| crystal | symmetry | system | theory | bulk modulus [GPa] | experimental value |
|---|---|---|---|---|---|
| Sm-Ni-Ga compound SmNiGa2 | Cmmm | - | r²SCAN | 101 | - |
| W3NbSi8 (tungsten niobium silicide) | P4/mmm | - | PBEsol | 220 | - |
| iron monosilicide | Pm-3m | - | PBEsol | 261 | bulk modulus 225 GPa (powder, experimental equation of state to 67 GPa) |
| Pd3Te4 (palladium telluride) | R-3m | - | r2SCAN+rVV10 | 65 | - |
| Ca-La compound CaLa | P4/nmm | - | r²SCAN | 20 | - |
| NbV3O8 (niobium vanadium oxide) | Cmmm | - | r2SCAN+U | 240 | - |
| ordered W0.5Mo0.5NiP2 | P-6m2 | - | r²SCAN | 203 | - |
| ordered CaMg0.5Zn0.5 | P4/mmm | - | r²SCAN | 30 | - |
| MgGaAlSnO6 | Pna21 | - | r²SCAN | 165 | - |
| Ca2PbSnSi2O10 | P21 | - | r²SCAN | 98 | - |
| Cs2SiTe3 | C2/m | - | r2SCAN+rVV10 | 12 | - |
| SrMgSn(PO4)2 | P-1 | - | r²SCAN | 36 | - |
| CdHgZn2S4 | Cm | - | PBEsol | 68 | - |
| Zr4InC3 (zirconium indium carbide) | P63/mmc | - | r²SCAN | 160 | - |
| silver(I) fluoride | P63/mmc | - | r²SCAN | 72 | AgF (6-coordinated, Fm-3m): bulk modulus 61 GPa |
| PtPd2Al | P4/mmm | on the lattice of PtPd2In | r²SCAN | 118 | - |
| HfNbAu | P4/nmm | - | r²SCAN | 158 | - |
| ordered CdS0.5Se0.25Te0.25 | P3m1 | - | PBEsol | 52 | - |
| rutile titania | - | - | HSE06+D3 | 255 | bulk modulus 203 GPa (rutile, powder, isothermal, K' assumed 4, cubic anvil press XRD) |
| Ag3In | I4/mmm | - | r²SCAN | 92 | - |
| Fe-Pt-Cu compound FePt6Cu | P4/mmm | - | r²SCAN | 247 | - |
| Cr4O7 (chromium oxide) | P-1 | - | r²SCAN | 224 | - |
| Sr2AuP (strontium gold phosphide) | R3m | - | PBEsol | 34 | - |
| stannite-type CFTSe | - | - | r²SCAN | 64 | - |